DFT results

C10H18Cl4N4O2W (space group C2/c) by r2SCAN+rVV10 => net magnetization 0.00 μB per atom
Ba2ZnSe2F2 (space group P-4m2) by r²SCAN => number of electrons in occupied 5p states per Ba atom 6.0, band center ε_5p − E_VBM of occupied Ba states -11.98 eV, number of electrons in occupied 3d states per Zn atom 10, band center ε_3d − E_VBM of occupied Zn states -6.31 eV, number of electrons in occupied 4p states per Se atom 5.3, band center ε_4p − E_VBM of occupied Se states -1.42 eV
barium selenate (space group P21/c) by r²SCAN => distance to the convex hull 6 meV/atom, E_coh per atom 4.52 eV atom⁻¹, ρ 4.68 g/cc
NiWO4 (space group P2/c), O 1s core level by r2SCAN+U => binding energy relative to the valence band maximum 528.30 eV
ZnAl3(111) slab (space group Pm-3m) by r²SCAN => specific surface energy 0.83 J m-2
a-SiO1.479N0.347 by r2SCAN+rVV10 (remark: a learned potential made the glass) => Cahill-Pohl lower limit to the thermal conductivity at room temperature 1.2 W m⁻¹ K⁻¹, high-temperature minimum thermal conductivity (Cahill model) 1.5 W m⁻¹ K⁻¹, longitudinal speed of sound 6.89 km/s, transverse elastic wave velocity 4.09 km/s
Rb2NaCaBr5 (space group Cmc21) by r2SCAN with spin–orbit coupling => valence-band spin splitting Δ_v 15 meV, spin-splitting coefficient α_VB 0.21 eV Å, spin splitting of the conduction band 0.00 meV
Zr5S2(100) slab (space group C2/c) by r²SCAN => work function Φ 3.36 eV
Fe3Ag (space group Pm-3m) by PBEsol+DMFT at 600 K with a fixed double counting => magnetic-ion contribution to the states at the poorer edge of the DMFT gap (0 if there is no gap or a wide band sets it) 0.00 %, DMFT average long-lived local moment per Fe atom 2.30 μB
Zr2(CN2)N2 (space group P-3m1) by r2SCAN+rVV10 => atomic volume 12.5 Å^3/atom
PbZr2O2 (space group I4/mmm) by r²SCAN => average interband contribution to Im(ε) in the 800–2500 nm range 15
SrZnOSe (space group P63mc) by r²SCAN => splitting of the top two valence bands 0.00 eV
spinel Y2ZnSe4 by HSE06 with spin–orbit coupling => σ/τ (undoped, 600 K) 0.00057 ×10¹⁸ per Ω m s, σ/τ (undoped, 900 K) 0.019 ×10¹⁸ per Ω m s
C13H16N2S (space group P-1) by r2SCAN+rVV10 => C24 0.4 GPa, C25 1.5 GPa, C26 -2.8 GPa, C34 -0.4 GPa, C35 -1.1 GPa, C36 0.7 GPa
YZrRu (space group P-62m) by r²SCAN => 4d-projected local density of states at the Fermi level per eV per yttrium atom 0.94, 4d-projected local density of states at the Fermi level per eV per zirconium atom 1.38, 4d-projected local density of states at the Fermi level per eV per ruthenium atom 0.50
LiVF4 (space group P21/c) by r2SCAN+U shifted to the HSE06 gap => long-wavelength refractive index 1.54, electronic dielectric constant 2.36, index of refraction at 589 nm 1.55, long-wavelength Δn 0.053, optical anisotropy Δn (589 nm) 0.049, Abbe number V_d 39
Mg4Nb2O9 (space group P321), P321 ordering, 50% unlike pairs by PBEsol => atomic volume 11.1 Å^3/atom [experimental value: Mg4Nb2O9 (P-3c1): volume 10.79 Å³/atom (diffraction)]
2H-lanthanum dibromide, evaluated at temperature T = 600 K by r2SCAN+rVV10 => median v_g of heat-carrying phonons along the direction of lowest κ 0.92 km/s, median τ of heat-carrying phonons along the direction of lowest κ 14 ps
SrY12Ni6 (space group Im-3) by r²SCAN => reflectance at 450 nm 55 %, reflectance at 550 nm 55 %, reflectance at 633 nm 57 %, reflectance at 650 nm 55 %
potassium fluorogermanate (space group P-3m1) by evGW0 => calculated VBM–CBM gap 12.21 eV
DyAl3Cl12 (space group P3112) by r2SCAN+rVV10 => atomic volume 29.5 Å^3/atom [experimental value: volume 31.05 Å³/atom (diffraction)]
PdCuSn4 (space group P4/mmm), +0.75% uniaxial strain along [001] by PBEsol => atomic volume 22.0 Å^3/atom
SrSe2O5 (space group P-1) by r²SCAN => atomic volume 16.1 Å^3/atom
CaMn2O4 (space group Pnma) by r2SCAN+U shifted to the HSE06 gap => long-wavelength refractive index 2.28, electronic dielectric constant 5.22, index of refraction at 589 nm 2.47, long-wavelength Δn 0.227, optical anisotropy Δn (589 nm) 0.353, threshold energy for direct absorption of 1 per micrometer 1.65 eV [experimental value: CaMn2O4 (marokite, Pbcm): refractive index 2.42 (at 589 nm, middle principal value, approximate)]